Crystal & Space group & System & Theory & Remark & Result & lab value \\
\hline
ZnGa5Al4 & I4, No. 79 & - & r2SCAN meta-GGA & - & CIE L* 95; redness (a*) 0.00; CIELAB b* (+ yellow, − blue) 1; C*ab 1 & - \\
Pb5S2Se3 & Immm, No. 71 & (001)-oriented surface, t_film = 10.6 Å & HSEsol & - & E_vac − E_CBM 4.3 eV & - \\
V2Al3 & C2/m, No. 12 & - & PBEsol+DMFT & - & long-time d-shell moment in the paramagnet (maximum over sites) 0.158 μB; largest instantaneous d-shell moment m_inst 1.898 μB; effective mass enhancement 1.273 & - \\
Sr6Os2ON6 & R-3, No. 148 & - & r2SCAN meta-GGA & - & N(EF) 0.30 per eV per atom & - \\
MgAg6In & P4/mmm & - & r2SCAN meta-GGA & - & ħω_p 7.48 eV; rms Fermi velocity ⟨v_F²⟩^(1/2) 11.9 ×10⁵ m/s; interconnect figure of merit ρλ 10.9 ×10⁻¹⁶ Ω m²; minimum plasma energy ħω_p 7.34 eV; largest principal plasma frequency 7.77 eV; resistivity × MFP along the best axis 10.2 ×10⁻¹⁶ Ω m² & - \\
Pd2AuSn2 & P-3m1, No. 164 & - & r2SCAN meta-GGA & - & ε2^inter(0.5 eV) 28; ε2^inter(0.75 eV) 27; ε2^inter(1 eV) 45; ε2^inter(1.25 eV) 63; ε2^inter(1.5 eV) 32; ε2^inter(2 eV) 19 & - \\
In2AlGaSe4 & P1, No. 1 & +0.8% equibiaxial strain in (001) & GGA-PBEsol & without LO-TO splitting & highest phonon wavenumber at q = 0 (without LO–TO splitting) 368 cm-1 & - \\
LaAuO2 & Immm, No. 71 & - & r2SCAN meta-GGA & - & unsigned quadrupole coupling constant (QCC) of O 5.89 MHz; highest O NQR frequency 1.77 MHz & - \\
CoPt3 & C2/m, No. 12 & - & r2SCAN meta-GGA & - & reflectivity (450 nm) 66 %; reflectivity (550 nm) 68 %; reflectivity (633 nm) 71 %; reflectivity (650 nm) 72 % & - \\
PuRh3 & Pm-3m, No. 221 & - & r2SCAN meta-GGA & - & volume per atom 16 Å³ per atom & volume = 16.11 Å³/atom (diffraction) \\
FeF4 & I41/a & - & r2SCAN+U & - & saturation magnetization 0.00 T; energy by which FM order is favored over the best competing order -17 meV per magnetic atom & - \\
RbYS2 & R-3m, No. 166 & - & r2SCAN+rVV10 shifted to the HSE06 gap & - & n(E ⊥ c) at 589 nm 2.25; refractive index along the c axis at 589 nm 2.16 & - \\
CaSiN2 & Pna21, No. 33 & - & HSE06 hybrid DFT & - & theoretical minimum direct band gap 4.89 eV; theoretical E_gap with SO coupling 4.81 eV & CaSiN2 (orthorhombic, Pbca): optical gap = 4.16 eV (powder, diffuse reflection spectrum) \\
In8SnPb & C2/m, No. 12 & -0.8% equibiaxial strain in (010) & r2SCAN meta-GGA & - & a-axis lattice constant 27.98 angstrom; lattice parameter b 3.516 angstrom; cell length c 5.567 angstrom; crystal density 7.696 g/cm3; mean nearest-neighbour distance 3.245 angstrom; minimum distance from Sn to its nearest neighbors 3.274 angstrom & - \\
BaNi & R-3m, No. 166 & - & r2SCAN+rVV10 & - & net magnetic moment μ 0.0 μB per atom & - \\
Cu2ZnSnSe3S & P1, No. 1 & antimony dopant on a tin site & r2SCAN with HSE06 band edges & - & number of unpaired electrons per defect of charge +1 0.00; number of unpaired electrons per defect of charge 0 1 & - \\
LaNiO2(O2) & P-1 & - & r2SCAN+U shifted to the HSE06 gap & - & theoretical offset of the absorption onset above the band gap 0.28 eV; threshold energy for direct absorption of 10 per micrometer 3.02 eV; direct contribution to the absorption coefficient at 589 nm 0.00 per μm; limiting efficiency of a 0.5-micrometre-thick solar cell based on the direct absorption spectrum 7.5 % & - \\
KCuZrSe3 & Cmcm, No. 63 & holes & HSE06 + SOC & - & Seebeck coefficient S at T = 900 K and doping concentration 1e+18 cm⁻³ 465 μV K⁻¹; Seebeck coefficient S at T = 900 K and doping concentration 1e+19 cm⁻³ 393 μV K⁻¹; Seebeck coefficient S at T = 900 K and doping concentration 1e+20 cm⁻³ 204 μV K⁻¹; Seebeck coefficient S at T = 900 K and doping concentration 1e+21 cm⁻³ 74 μV K⁻¹ & - \\
Sr2MgZn5 & Cmcm & - & r2SCAN meta-GGA & - & reflectivity (450 nm) 57 %; reflectivity (550 nm) 67 %; reflectivity (633 nm) 71 %; reflectivity (650 nm) 71 % & - \\
Ca2Pt4Al3Sn & P-4m2 & - & r2SCAN meta-GGA & - & enthalpy of formation -1.0 eV per atom & - \\
Cs3Pu2ZrSe6 & C2/m, No. 12 & - & r2SCAN+rVV10 & - & magnitude of ms(Pu) with SOC 4.79 μB; magnitude of ms(Zr) with SOC 0.28 μB; total spin moment M_spin with spin–orbit coupling (SOC) 10.68 μB per formula unit & - \\
GaAlTeS & P3m1, No. 156 & - & r2SCAN+rVV10 & - & in-plane (ab) hole effective mass 0.32 m_e & - \\
Ni8ZnGe2 & C2/m & - & r2SCAN meta-GGA & - & Re εr at 633 nm wavelength -7.8; imaginary dielectric function ε2(633 nm) 16 & - \\
Ca4P2ClBr & P2/m, No. 10 & - & GAM & - & enthalpy of formation -1.3 eV per atom & - \\